Within DFT-PBEsol, Nb8Mn12Be3Zn (10-2) (P2/m, #10) (spin-restricted) is found to have a surface energy of 3.10 J/m^2. Fm-3m SrF2(110) on Fm-3m Mg2Sn(110), fit 2 was studied in r2SCAN+rVV10, where its work of separation (WoS) equals 0.760 J/m^2, its closest atomic contact across the interface equals 1.90 Å and its interface dipole potential equals -2.38 eV. Within DFT (r2SCAN), Ca2Ni2Ga (Immm, #71) is found to have an interband imaginary permittivity ε″ at 3 eV of 11 and an interband imaginary permittivity ε″ at 5 eV of 3.5. Within r2SCAN+rVV10, CaAsSe3 (P1, #1) is found to have a first-order pressure coefficient of the electronic gap of -110 meV/GPa, a calculated slope of Eg versus the natural logarithm of volume of 2.60 eV, a calculated aV (lowest direct gap) of 2.08 eV and a bulk modulus of elasticity of 23.6 GPa. Within DFT (r2SCAN), Rb2MnH5 (P4/mmm, #123) is found to have an absolute value of eQV_zz/h at the manganese nucleus of 9.46 MHz and a max. NQR freq. (Mn) of 2.84 MHz. Within r2SCAN + SOC, p-type carriers in HfGeTe4 (Cmc21, #36) (remark: The undoped crystal's own electrons and holes change the coefficient by 10 μV/K or more up to 10¹⁸ per cm³ at 600 K and up to 10¹⁹ at 900 K, and the second set's often at heavier doping and lower temperature too. Those values hang on the gap, and on giving electrons and holes the same relaxation time. r2SCAN usually makes a gap too narrow. HSE06 gives these bands a gap of 0.64 eV) is found to have a (S²σ/τ)_max at T = 300 K subject to abs(S) ≥ 100 μV/K of 2.4 ×10¹⁰ W/(m K² s) and a (S²σ/τ)_max at T = 600 K subject to abs(S) ≥ 100 μV/K of 11 ×10¹⁰ W/(m K² s). Within r2SCAN+rVV10, RbTbCdTe3 (Cmcm, #63) is found to have a centre of gravity of the occupied Te 5s states with respect to the top of the valence band of -10.47 eV, a 5p orbital population per Te atom (occupied states) of 4.8 and a centre of gravity of the occupied Te 5p states with respect to the top of the valence band of -1.84 eV. Within DFT (r2SCAN), FeInZr2AsO5 (P21/c, #14) is found to have a net magnetic moment μ of 0.00 μB/atom. Within hybrid DFT (HSE06), Cu2AuIn (P4/mmm, #123) is found to have a lowest optical-branch frequency at the BZ center (negative for an imaginary mode) of 59.18 cm-1. Within TPSSh, MgZn5Te6 (P3m1, #156) (-1.6% isotropic strain within the (10-10) plane) is found to have a calculated bandgap of 2.12 eV. Within DFT (r2SCAN), ordered Ta0.5Nb0.5C (R-3m, #166) is found to have a D(EF) with spin-orbit interaction of 0.33 per eV per atom and an atomization energy per atom with SOC of 7.94 eV/atom. Ti6Co5 (Cmmm, #65) was studied in r2SCAN + SOC, where its spin-only saturation magnetization μ₀M_s equals 0.19 T. Within hybrid DFT (HSE06), RbMnAs (P4/nmm, #129) (remark: doubtful: this method may have relaxed the cell to another structure than the given one) is found to have a maximum site-projected spin moment of 4.143 μ_B. In experiments on it, the ordered moment is 4.05 μB (for Mn, at 10.6 K, by neutron diffraction). The complex formed by a Sr-on-La substitution and the La vacancy in A-type La2O3 was studied in hybrid DFT (HSE06) (remark: the host may rearrange around Sr_La–v_La(0)), where its total spin moment for q = 0 equals 0 μ_B. Sr2FeAl3O8 (P21) was studied in r2SCAN+U and HSE06, where its ε∞ equals 2.89, its ionic dielectric constant equals 6.05, its n equals 1.70, its Δn equals 0.023, its R (below Eg) equals 0.067 and its electronic polarizability volume equals 18.2 Å³ per formula unit. BaPd2Al (Pmmn, #59) was studied in DFT (r2SCAN), where its bare conduction-electron plasma energy Ep equals 4.11 eV, its smallest principal value of unscreened ħω_p equals 1.90 eV, its first (lowest) plasmon energy equals 6.47 eV, its Q_LSP (−ε′/ε″) at 633 nm equals 0.70, its solar absorptivity of the opaque material equals 41 % and its T_vis of a 10 nm film equals 43 %.